Computed values

formula	space group	case	theory	remark	result	experiment
Na2TlPSe4	I-42m	at 6 GPa	DFT-r2SCAN	-	a-axis lattice constant 7.132 Å; unit-cell edge length c 7.431 Å; volumetric mass density 5.248 g/cm3; average nearest-neighbor distance ⟨dNN⟩ 2.446 Å; distance from thallium to the closest atom in its first coordination shell 3.202 Å; d_max from Tl to its first coordination shell 4.021 Å	-
Ti3TaN2	P21/m	-	DFT-r2SCAN	-	formation energy from the elements -1.34 eV per atom	-
Ga3InO6	Cm, No. 8	-	DFT-r2SCAN	-	shear modulus μ 55.7 GPa; modulus of elasticity 141 GPa; Poisson's ratio 0.26; volumetric mass density 5.97 g/cm3; bulk modulus −V(∂P/∂V) 87.1 GPa; universal elastic anisotropy index 1.6	-
ramanite-(Cs) (CsB5O6(OH)4·2H2O)	-	-	r²SCAN+rVV10	-	intralayer electron effective mass 0.58 m_0; me* (DOS) 0.56 m_0; effective DOS Nc (T = 300 K) 1.1e+19 cm⁻³; spacing of the two lowest CBs 0.78 eV; effective mass of holes 16 m_0; in-plane effective mass of holes 15 m_0	-
KCsAs2P	Fmmm, No. 69	-	r²SCAN+rVV10 shifted to the HSE06 gap	-	long-wavelength limit of the optical refractive index n∞ 2.72; ion-clamped dielectric constant 7.40; optical birefringence (λ → ∞) 0.894; birefringence Δn at 589 nm 1.444; absorption threshold for vertical transitions at α = 1 μm⁻¹ 1.11 eV	-
C18H12F2O6	P21/c	-	r²SCAN+SOC	-	SOC-induced valence-band spin splitting 0.00 meV; linear spin-splitting coefficient for holes 0.00 eV Å; spin-splitting energy ΔE (CB) 0.00 meV; spin-splitting parameter α of the conduction band 0.00 eV Å	-
Sc2La2O	P4/mmm, No. 123	-	r²SCAN+rVV10	-	mean atomic volume 23.8 Å3/atom	-
TlVO9S2	P212121, No. 19	Cr(V)	DD-RSH-CAM	further charges may be stable	(0/-) charge transition level above the VBM 3.59 eV; (0/-) charge transition level below the CBM 0.65 eV	-
Sr3ZnON2	P4/mmm	-	r²SCAN shifted to the HSE06 gap	-	long-wavelength limit of the optical refractive index n∞ 2.24; ion-clamped dielectric constant 5.03; n at 589 nm 2.49; optical birefringence (λ → ∞) 0.428; birefringence Δn at 589 nm 0.733; absorption threshold for vertical transitions at α = 1 μm⁻¹ 2.30 eV	-
Pt9TaSc2	P4/mmm, No. 123	-	DFT-r2SCAN	-	unscreened Drude plasma energy 3.10 eV; minimum unscreened ħω_p over polarizations 2.95 eV; lowest plasmon energy 12.42 eV; solar-weighted absorptance of an optically thick sample 44 %; visible light transmittance of a 10 nm film 11 %; hyperbolic spectral bandwidth Δ(ħω) 0.00 eV	-
TiO2(B)	C2/m, No. 12	+1% uniaxial strain parallel to [001]	DFT-r2SCAN	-	softest optical mode frequency at q = 0 (negative if unstable) 131.6 cm⁻¹; relative permittivity εr (electronic contribution, averaged over directions) 5.521; long-wavelength index of refraction (isotropic average) 2.350	unstrained TiO2 (P42/mnm): electronic permittivity = 6.34 (average over crystal directions); unstrained TiO2 (anatase, I41/amd): refractive index = 2.52
BiCuOSe	P4/nmm	holes	r²SCAN+SOC	The undoped crystal's own electrons and holes change the coefficient by 10 μV/K or more up to 10¹⁸ per cm³ at 300 K, up to 10²⁰ at 600 K and up to 10²⁰ at 900 K, and the second set's often at heavier doping and lower temperature too. Those values, of which some even have their sign reversed, hang on the gap, and on giving electrons and holes the same relaxation time. r2SCAN usually makes a gap too narrow. HSE06 gives these bands a gap of 0.72 eV	maximum S²σ/τ at room temperature 33 ×10¹⁰ W/(m K² s); maximum S²σ/τ at 600 K 50 ×10¹⁰ W/(m K² s); maximum S²σ/τ at 900 K 59 ×10¹⁰ W/(m K² s)	-
Ti2BaF10	C2/c, No. 15	Nb(Ti)	r²SCAN with HSE06 band edges	further charges may be stable	free-to-bound emission linewidth at room temperature (hole capture in charge state 0) 0.62 eV	-
AuCa2O2Br	R-3m, No. 166	(0001) in-plane biaxial strain of -3%	DFT (LDA)	-	calculated electronic band gap 2.92 eV	-
AgCu3Ba2O4	C2/m, No. 12	pressure: 1.5 GPa	DFT-r2SCAN	-	mean atomic volume 16.6 Å3/atom	-
Ge3S4Se2	P3m1, No. 156	-	rVV10	-	density of electronic states g(E) within roughly 0.2 eV on either side of the Fermi level 0.202 states/eV per atom; Voigt–Reuss–Hill shear modulus 17.52 GPa; isotropic Young's modulus in the Voigt–Reuss–Hill (VRH) scheme 45.79 GPa; elastic stiffness c11 110.4 GPa; elastic stiffness c12 48.15 GPa; elastic stiffness c13 18.57 GPa	-